DFT results

| formula | space group | system | functional | remark | result | observed |
|---|---|---|---|---|---|---|
| Tl₂LaBiSe₄ | P2/m | - | r2SCAN+rVV10 | - | mean Tl Bader volume 31.3 Å3; mean La Bader volume 22.1 Å3; mean Bi Bader volume 24.4 Å3; mean Se Bader volume 34.0 Å3 | - |
| NaLa₂TaO₆ | P2₁/c | - | HSE06 | - | computed band gap 5.70 eV | - |
| BaFe₄O₇ | P6₃/m | neutral Ba vacancy defect (VBa), μ_Ba at the Ba-rich limit | r2SCAN+U | - | change in total magnetic moment 0.0 Bohr magnetons | - |
| In₀.₅Al₁.₅O₃ | R3̄c | random solid solution | HSE06 | - | computed band gap with SOC 5.29 eV | - |
| L10 VRh | - | -1% strain applied along the [100] axis | r2SCAN+SOC | - | cell volume per atom 13.3 Å³/atom | unstrained VRh (P4/mmm): volume = 13.58 Å³/atom (diffraction) |
| Ca2Nb2O7 | P21 | (100) surface, ending in O over Nb, O and NbO | r2SCAN | - | half the trace of the surface stress tensor (tensile positive) 0.9 N/m | - |
| wadeite (K₂ZrSi₃O₉) | - | N atom occupying an O lattice site (NO), lattice site 6h, frac. coords 0.48 0.39 0.25, in the growth limit where the defect forms most readily | r2SCAN with HSE06 band edges | further charges may be stable | formation energy at the VBM for charge state 0 2.20 eV; formation energy at the VBM for charge state -1 4.96 eV | - |
| MgV₂O₂F₆ | P1 | - | r2SCAN+U | - | ΔE_hull 73 meV atom⁻¹; crystallographic density D_x 3.04 g/cc | - |
| Ti₃TaNi₂ | P4/mmm | - | r2SCAN | - | Ti–Ni nearest-neighbor distance 2.57 angstrom; Ti–Ta nearest-neighbor distance 2.90 angstrom | - |
| SrNpZrO₆ | P3̄1c | - | r2SCAN+U | - | ΔE_hull 86 meV atom⁻¹; crystallographic density D_x 6.01 g/cc | - |
| Co₂CrS₄ | Imma | - | r2SCAN shifted to the HSE06 gap | - | real part of the refractive index for E ∥ a at 589 nm 4.89; index of refraction for b-polarized light (589 nm) 5.43; n_c(589 nm) 4.33 | - |
| In3AlSb4 | P-43m | Pr on In's site, in the growth that favours it most | r2SCAN+rVV10 with HSE06 band edges | - | formation energy at the VBM for charge state +1 2.64 eV; formation energy at the VBM for charge state 0 2.19 eV; formation energy at the VBM for charge state -1 3.63 eV | - |